DFT results

Formula, Space group, Case, experiment, Theory, Remark, Atomic volume [A^3/atom]
C12H14ClN5O2S, P-1, -, -, r2SCAN+rVV10, -, 10.0
CuInCs4As2, C2/m, -, -, r2SCAN meta-GGA, -, 36.7
K5O2Br3, C2/m, -, -, r2SCAN+rVV10, -, 30.0
LaCu4In, F-43m, -1% biaxial strain in the (001) plane, -, HSE06 hybrid DFT, -, 16.9
RuCs2Cl4F2, I4/mmm, -, -, r2SCAN+rVV10, -, 27.1
WTa2Ge2, P4/mbm, -, -, optB88-vdW, -, 16.5
Co4Ni3Pt, P2/m, -, -, DFT (PBEsol), -, 11.1
ZnAg4La, Cmmm, -, -, r2SCAN meta-GGA, -, 20.6
Cd3ZnMg2Se3Te3, Cm, -, -, r2SCAN meta-GGA, -, 30.1
BaAg2Si2, I4/mmm, -, -, r2SCAN+SOC, -, 21.8
ordered LaZnAl0.75In0.25, Pm, -0.75% strain applied along the [100] axis, -, DFT (PBEsol), -, 22.7
SnIn3AgAu, Pmm2, under an applied pressure of 1.5 GPa, -, HISS, -, 23.6
C12H12ClFN2O3, P-1, -, -, r2SCAN+rVV10, -, 9.8
Ti4ON3, Pm-3m, -, -, r2SCAN meta-GGA, -, 9.5
PtLaBN, P4/nmm, -, -, r2SCAN meta-GGA, -, 14.5
InCuRhHf, F-43m, -, -, r2SCAN meta-GGA, -, 16.5
W4ZrSc, F-43m, -1.5% (111) biaxial strain, -, vdW-DF3-opt2, -, 18.0
zinc telluride (ZnTe), F-43m, -, volume 28.08 Å³/atom (diffraction), DFT (PBEsol), -, 27.9
FeSm3O6, Cmc2_1, -, -, r2SCAN+U, -, 14.3
C16H14IN3O2, P1, -, "volume 10.90 Å³/atom (293 K, diffraction)", r2SCAN+rVV10, -, 10.2
PuUMn2O8, Cmmm, -, -, r2SCAN+U, -, 12.6
gallium(III) oxide (Ga2O3), C2/m, -, -, DFT (PBEsol), -, 11.0
L12 Pd3Cr, -, -, -, HSE06 hybrid DFT, doubtful, 15.0
KLiYCl5, C2/c, -, -, r2SCAN+rVV10, -, 27.9
MgTl2F4, I4/mmm, -, -, HSEsol, -, 16.1
AgPdLu2, P4/mmm, -, -, HSE06 hybrid DFT, -, 21.6
delta′-niobium nitride, -, -1.6% strain applied along the [0001] axis, unstrained NbN (P63/mmc): volume 10.55 Å³/atom (diffraction), HSE06 hybrid DFT, -, 10.3
ZnBa2TeO6, Fm-3m, -, -, DFT (PBEsol), -, 13.3
ordered Ba0.5Ca0.5ZrO3, Imm2, -, -, r2SCAN+rVV10, -, 13.9
Na2FeIrO6, R-3, -, -, r2SCAN+U, -, 10.9
cesium silver indium chloride double perovskite, Fm-3m, -, "volume 28.68 Å³/atom (213 K, diffraction)", revPBE, -, 32.5
zinc gallium selenide (ZnGa2Se4), Fd-3m, -, -, DFT (PBEsol), -, 21.6